Simulation summary

Compound & Space group & expt. & Method & Remark & Result \\
\hline
Mn3(BO3)2 & Cc & - & r2SCAN+U & - & maximum local magnetic moment 4.14 μB; μ0M 0.00 T; lowest energy among non-FM spin configurations, referenced to FM -41 meV per magnetic atom \\
MnVN2 & P4/mmm & - & r2SCAN & - & maximum local magnetic moment 3.25 μB; μ0M 0.00 T; absolute value of the spin polarization at EF 0.0 %; lowest energy among non-FM spin configurations, referenced to FM -120.6 meV per magnetic atom \\
NpCoGa5 & P4/mmm & - & r2SCAN & - & maximum local magnetic moment 3.46 μB; μ0M 0.00 T; absolute value of the spin polarization at EF 0.0 %; lowest energy among non-FM spin configurations, referenced to FM -150 meV per magnetic atom \\
LiLa2MnO6 & P21/c & - & r2SCAN+U & - & maximum local magnetic moment 2.52 μB; μ0M 0.20 T; absolute value of the spin polarization at EF 100 %; lowest energy among non-FM spin configurations, referenced to FM 26 meV per magnetic atom \\
CoF3 & C2/c & CoF3 (R-3c): ordered moment = 4.4 μB (for Co, 4.2 K) & r2SCAN+U & - & maximum local magnetic moment 3.11 μB; μ0M 0.00 T; lowest energy among non-FM spin configurations, referenced to FM -130 meV per magnetic atom \\
GdB2C & Pmma & - & r2SCAN & - & maximum local magnetic moment 6.92 μB; μ0M 0.00 T; absolute value of the spin polarization at EF 0.0 %; lowest energy among non-FM spin configurations, referenced to FM -10 meV per magnetic atom \\
Rh4As & Cmmm & - & r2SCAN & the magnetic order is undecided & maximum local magnetic moment 0.31 μB; μ0M 0.17 T; absolute value of the spin polarization at EF 7 %; lowest energy among non-FM spin configurations, referenced to FM 2 meV per magnetic atom \\
M-GdNbO4 & - & - & r2SCAN & - & maximum local magnetic moment 6.88 μB; μ0M 0.00 T; lowest energy among non-FM spin configurations, referenced to FM -1 meV per magnetic atom \\
NiCoFeO4 & Imma & - & r2SCAN+U & - & maximum local magnetic moment 3.94 μB; μ0M 0.49 T; lowest energy among non-FM spin configurations, referenced to FM -224 meV per magnetic atom \\
MnCoAs & P4/nmm & - & r2SCAN & - & maximum local magnetic moment 3.75 μB; μ0M 0.00 T; absolute value of the spin polarization at EF 0.0 %; lowest energy among non-FM spin configurations, referenced to FM -76 meV per magnetic atom \\
Co5Se4I2 & P-4m2 & - & r2SCAN+rVV10 & - & maximum local magnetic moment 2.34 μB; μ0M 0.00 T \\
Li3Mn2(PO4)3 & P21/c & - & r2SCAN+U & the magnetic order is undecided & maximum local magnetic moment 3.36 μB; μ0M 0.00 T; lowest energy among non-FM spin configurations, referenced to FM 0.0 meV per magnetic atom \\
MnGaO3 & Cc & - & r2SCAN+U & - & maximum local magnetic moment 3.37 μB; μ0M 0.93 T; lowest energy among non-FM spin configurations, referenced to FM 4.3 meV per magnetic atom \\
NaMnAs & P4/nmm & ordered moment = 4.01 μB (powder, for Mn, 14 K, neutron diffraction) & HSE06 & - & maximum local magnetic moment 4.25 μB; μ0M 0.00 T \\
KPdRhF6 & R3 & - & r2SCAN & - & maximum local magnetic moment 1.35 μB; μ0M 0.17 T; lowest energy among non-FM spin configurations, referenced to FM 23 meV per magnetic atom \\
MnCo2B3 & Pnma & - & r2SCAN & - & maximum local magnetic moment 2.35 μB; μ0M 0.00 T; absolute value of the spin polarization at EF 0.0 %; lowest energy among non-FM spin configurations, referenced to FM -9 meV per magnetic atom \\
PbFe2O4 & R-3 & - & r2SCAN+U & - & maximum local magnetic moment 3.60 μB; μ0M 0.00 T; lowest energy among non-FM spin configurations, referenced to FM -316 meV per magnetic atom \\
Na2CuMgF6 & P21/c & - & r2SCAN & the magnetic order is undecided & maximum local magnetic moment 0.79 μB; μ0M 0.10 T; lowest energy among non-FM spin configurations, referenced to FM 0.0 meV per magnetic atom \\
CoMnSe2 & Pmc21 & - & r2SCAN+rVV10 & - & maximum local magnetic moment 4.19 μB; μ0M 0.26 T; lowest energy among non-FM spin configurations, referenced to FM -184.7 meV per magnetic atom \\
CsCr2NS2 & P4/mmm & - & PBE & - & maximum local magnetic moment 1.93 μB; μ0M 0.00 T; absolute value of the spin polarization at EF 0.0 %; lowest energy among non-FM spin configurations, referenced to FM -76 meV per magnetic atom \\
EuTiO3Cl & C2/m & - & r2SCAN & the magnetic order is undecided & maximum local magnetic moment 5.92 μB; μ0M 0.76 T; lowest energy among non-FM spin configurations, referenced to FM 0.0 meV per magnetic atom \\
CdFe2O4 & R3m & - & r2SCAN+U & - & maximum local magnetic moment 3.94 μB; μ0M 0.70 T; lowest energy among non-FM spin configurations, referenced to FM -101 meV per magnetic atom \\
Na3Mo2Br9 & P1 & - & r2SCAN+rVV10 & - & maximum local magnetic moment 1.94 μB; μ0M 0.00 T \\
Mn5Ni5H & C2/m & - & r2SCAN & - & maximum local magnetic moment 3.74 μB; μ0M 2.16 T; absolute value of the spin polarization at EF 31 %; lowest energy among non-FM spin configurations, referenced to FM 46 meV per magnetic atom \\